crystal	space group	system	method	remark	result	measured
tetragonal calcium nickel phosphide Ca2Ni6P5	I4/mmm, No. 139	-	DFT-r2SCAN	metallic, and in good metals electrons carry most of the heat	Wiedemann–Franz electronic thermal conductivity at 300 K 30 W/(m·K); Pugh's ratio B/G 1.76; longitudinal elastic wave velocity (v_l) 6.61 km/s; v_t 3.75 km/s; average speed of sound 4.17 km/s; characteristic Debye temperature Θ 522 K; glass limit of κ_lat 1.4 W/(m·K)	-
orthorhombic CH3N5OZn	Pbcm, No. 57	-	r²SCAN+rVV10	-	cell volume per atom 9.6 Å³/atom	volume = 9.96 Å³/atom (293 K, diffraction)
rhombohedral strontium lead fluoride SrPbF6	R-3, No. 148	shear strain of +4.5% between the [1-100] and [11-20] directions	HSE06+BSE	-	lowest direct exciton binding energy 3.311 eV; first bright exciton energy E_X 3.416 eV; n(589 nm) with excitonic effects 1.529	-
diamond (C)	-	S-P pair (SC–PC)	DFT-r2SCAN	P_C–S_C(+3) may not be converged	(+3/+2) triple donor level above the valence band 0.49 eV	-
monoclinic CuRhS2O8	C2/m, No. 12	-	DFT-r2SCAN	-	incompressibility 64 GPa	-
SrEu2NpO6	C2/m	237Np Mössbauer spectrum	DFT-r2SCAN	-	chemical isomer shift of neptunium with respect to NpAl2 -40 mm/s	-
Ba3SrZn2W2O12	R3m	-	DFT-r2SCAN	without LO-TO splitting	highest phonon wavenumber at q = 0 (without LO–TO splitting) 828 cm^-1	-
PbTa on amorphous HfSiO4	-	-	r²SCAN with HSE06 band edges	a learned potential made the glass; doubtful	hole injection barrier 4.377 eV	-
orthorhombic C2H2CdIN3S	Pbcn, No. 60	-	r²SCAN+rVV10	-	conduction-band effective mass along a 3.2 m₀; electron effective mass along b 4.9 m₀; electron effective mass along the c axis 6.5 m₀	-
tetragonal Y-Au-In compound Y2AuIn	P4/mmm, No. 123	-	DFT-r2SCAN	-	distance between the nearest yttrium and gold atoms 3.10 Å; distance between the nearest yttrium and indium atoms 3.28 Å	-
tetragonal strontium tin sulfide Sr4SnS5	I4/mmm, No. 139	-	PET-OMAD-S (machine-learned potential)	-	lowest q = 0 optical phonon frequency ν_opt (minus sign if imaginary) -84.18 cm^-1	-
calcite-type ScBO3	-	missing Sc atom (VSc), in the growth environment that most promotes this defect	r²SCAN with HSE06 band edges	-	defect formation energy at mid-gap 2.80 eV	-
monoclinic aluminum telluride AlTe	C2/m, No. 12	-	DFT (LDA)	-	cell volume per atom 29.5 Å³/atom	-
diamond cubic Si	-	substitutional Te impurity (TeSi)	r²SCAN with HSE06 band edges	further charges may be stable	zero-phonon transition energy for hole capture by the q = +1 defect 0.65 eV; reorganization energy for hole capture by the q = +1 defect 0.05 eV; emission peak energy for radiative hole capture in charge state +1 0.60 eV; emission linewidth at 300 K for hole capture by the +1 charge state 0.12 eV	-
trigonal ReHfS2Se2	P-3m1, No. 164	-	r²SCAN+rVV10	doubtful	stiffness matrix element C44 13.31 GPa; Hill-averaged Poisson ratio -0.068	-
tetragonal barium iridium oxide Ba2IrO4	I4/mmm, No. 139	-	DFT-PBEsol	-	volumetric mass density 8.42 g/cm³; decomposition energy (negative if stable) 14 meV atom⁻¹; electronic DOS g(E_F) 0.52 per eV per atom	-
orthorhombic NiMo2B2	-	-	DFT (LDA)	doubtful: it includes the strain energy of another functional's geometry	E_f -0.54 eV atom⁻¹	-
orthorhombic C8H20Cl3NPd	Immm, No. 71	-	r²SCAN+rVV10	-	N 2p orbital occupancy per atom 2.8; N 2p-band center vs. VBM (occupied states) -6.47 eV; H 1s orbital occupancy per atom 0.7; H 1s-band center vs. VBM (occupied states) -4.99 eV; Pd 4d orbital occupancy per atom 8.8; Pd 4d-band center vs. VBM (occupied states) -1.53 eV	-
rhombohedral ordered SnTe0.5S0.5	R-3m, No. 166	119Sn Mössbauer effect	r²SCAN+rVV10	-	isomer shift (IS) at the Sn site relative to CaSnO3 or SnO2 3.63 mm/s; tin quadrupole splitting Δ 0.04 mm/s; Sn quadrupolar asymmetry parameter η_Q 0.00	-
monolayer BiClTe stacked on monolayer GeBi2Te4	-	-	r²SCAN+rVV10 with HSE06 band edges	this method failed a lab check: barrier for holes	valence band offset of GeBi2Te4 with respect to BiClTe 0.625 eV	-
FeCoGe4	I4/mcm	-	DFT-r2SCAN	metallic, and in good metals electrons carry most of the heat	Pugh's ratio B/G 1.94; longitudinal elastic wave velocity (v_l) 5.04 km/s; v_t 2.79 km/s; average speed of sound 3.10 km/s; characteristic Debye temperature Θ 380 K; glass limit of κ_lat 1.0 W/(m·K)	-
orthorhombic aluminum sulfide Al2S3	Imm2, No. 44	-	GLLB-SC	-	calculated VBM–CBM gap 4.04 eV	Al2S3 (P61): band gap = 4.1 eV
Ti8C4Bi	C2/m	-	DFT-r2SCAN	-	volume-normalised absorption cross-section of a small spherical particle in water over 400–700 nm 13 μm²/μm³; volume-normalised absorption cross-section of a small spherical particle in water over 700–1350 nm 6.1 μm²/μm³	-
orthorhombic MgB2C2	Cmce, No. 64	-	DFT-r2SCAN	-	E_f -0.23 eV atom⁻¹	-